DFT results

Compound  Space group  Case  Theory  Remark  Result  experiment
monoclinic RbCa₂PuCl₈  P2/m  -  r²SCAN+U  -  rubidium 4p occupation number per atom 6.0; centre of gravity of the occupied Rb 4p states with respect to the top of the valence band -9.40 eV; plutonium 6d occupation number per atom 1.7; plutonium 5f occupation number per atom 5.2; centre of gravity of the occupied Pu 5f states with respect to the top of the valence band -0.68 eV; chlorine 3p occupation number per atom 5.6  -
tetragonal CdIn₂O₄  P4̄2m  -  GGA-PBEsol  -  cell volume per atom 17.4 Å^3/atom  CdIn2O4 (Fd-3m): volume = 13.75 Å³/atom (diffraction)
1T-PtSe2  P-3m1  holes  r²SCAN+SOC  The undoped crystal's own electrons and holes change the coefficient by 10 μV/K or more up to 10²⁰ per cm³ at 300 K, up to 10²⁰ at 600 K and up to 10²¹ at 900 K, and the second set's often at heavier doping and lower temperature too. Those values, of which some even have their sign reversed, hang on the overlap, and on giving electrons and holes the same relaxation time. r2SCAN can close a real gap. HSE06 gives these bands no gap  thermoelectric power at 900 K and a carrier density of 1e+18 cm⁻³ -81 μV K⁻¹; thermoelectric power at 900 K and a carrier density of 1e+19 cm⁻³ -78 μV K⁻¹; thermoelectric power at 900 K and a carrier density of 1e+20 cm⁻³ -52 μV K⁻¹; thermoelectric power at 900 K and a carrier density of 1e+21 cm⁻³ 78 μV K⁻¹  -
GeBi2Po2Te2  R-3m  -  r²SCAN+D4  without spin-orbit coupling  calculated band gap 0.55 eV  -
Ni5ZnSe  P4/mmm  -  r2SCAN meta-GGA  -  unscreened plasma frequency 1.85 eV; root-mean-square Fermi velocity 2.23 ×10⁵ m/s; λ × ρ0 36.6 ×10⁻¹⁶ Ω m²; plasma frequency along the direction where it is lowest 1.74 eV; largest principal value of ωp 2.04 eV; resistivity–mean free path product along the best axis 34.0 ×10⁻¹⁶ Ω m²  -
tetragonal V₂RuAu  P4/nmm  -  r2SCAN meta-GGA  -  cell volume per atom 14.6 Å^3/atom  -
trigonal ScHf₃C₂S₂  P3m1  -  r2SCAN meta-GGA  -  B0 169 GPa  -
orthorhombic HfO₂  Pca2₁  Y-La pair (YHf–LaHf)  HSE06 hybrid DFT  the host may rearrange around La_Hf–Y_Hf(+2); shallow levels aren't counted  q_max (most positive stable charge) 2 e  -
tetragonal Rb₂NaHoF₆  I4/m  -  r2SCAN meta-GGA  -  mn* parallel to the (001) plane 0.51 m_0; electron effective mass along the c axis 0.52 m_0  -
Ge/Al₀.₈₁₂₅Ga₀.₁₈₇₅As₀.₈₇₅P₀.₁₂₅ interface, coherently strained to (110)-oriented Ge  -  -  HSE06+SOC  this method failed a lab check: barrier for electrons  band offset CBM(Al₀.₈₁₂₅Ga₀.₁₈₇₅As₀.₈₇₅P₀.₁₂₅) − CBM(Ge) 0.086 eV  -
rhombohedral MnSc₆O₁₂  R3̄  -  r²SCAN+U  -  effective density of states in the valence band at 300 K 4.5e+20 per cm³; ΔE to next VB (same spin) 0.00 eV; separation of the valence-band edges of the two spin channels 0.03 eV  -
monoclinic Ba₃V₂O₇  P2₁/c  -  r2SCAN meta-GGA  -  B0 59 GPa  -
BaZnOTe  P3m1  -  HSE06 hybrid DFT  -  calculated direct gap Eg^dir 2.90 eV; calculated band gap with SOC 2.62 eV; calculated minimum direct band gap with spin-orbit coupling 2.62 eV  -
NaTaPd6  Pmmn  (012) surface  r2SCAN meta-GGA  -  work function Φ 3.98 eV  -
monoclinic Cr₂PdAu₆  C2/m  -  r2SCAN meta-GGA  -  ρλ product along the least favorable axis 24.1 ×10⁻¹⁶ Ω m²  -
Li2Mn(SO4)2  P21/c  -  r²SCAN+U shifted to the HSE06 gap  -  long-wavelength refractive index 1.58; ion-clamped dielectric constant 2.49; n at 589 nm 1.59; Δn (long-wavelength limit) 0.010; Δn(589 nm) 0.010; Abbe no. 75  -
tetragonal YNiSn₃  I4mm  -  r2SCAN meta-GGA  -  Y-4d N(EF) per eV per Y atom 0.54; Ni-3d N(EF) per eV per Ni atom 0.33; Sn-5s N(EF) per eV per Sn atom 0.078; Sn-5p N(EF) per eV per Sn atom 0.24  -
tetragonal Ti₃Fe₂Rh  P4/mmm  -  r2SCAN meta-GGA  -  saturation magnetisation μ_0M_s 0.12 T; spin polarization at the Fermi level 39 %  -
tetragonal YPtAl₆  P4/mmm  -  r2SCAN meta-GGA  -  C11 171 GPa; C12 48.3 GPa; C13 74.9 GPa; C33 151 GPa; C44 63.0 GPa; C66 46.9 GPa  -
monoclinic Tl₂Sn₂S₃(100) surface  C2/c  S termination above TlSn  r²SCAN+rVV10  -  E_surf 0.40 J/m^2  -
SrLaAuSe3  Cmcm  -  r²SCAN+rVV10 shifted to the HSE06 gap  -  long-wavelength refractive index 2.69; ion-clamped dielectric constant 7.26; n at 589 nm 3.04; Δn (long-wavelength limit) 0.018; Δn(589 nm) 0.071; energy at which direct absorption first reaches 1 per micrometre 2.16 eV  -
orthorhombic Sc₃Ge₇  Cmmm  -  r2SCAN meta-GGA  -  cell volume per atom 18.1 Å^3/atom  -
monoclinic Fr₂Na₃H₅  C2/m  -  r2SCAN meta-GGA  -  hole effective mass at 9° from the normal to the ab plane 2.1 m_0; hole effective mass at 9 degrees from the crystallographic a direction 4.5 m_0; mh* along b 5.1 m_0  -
Hf2S3Se  Pm  sheet, 2 layers  rVV10  -  conduction-band effective mass 0.43 m_0  -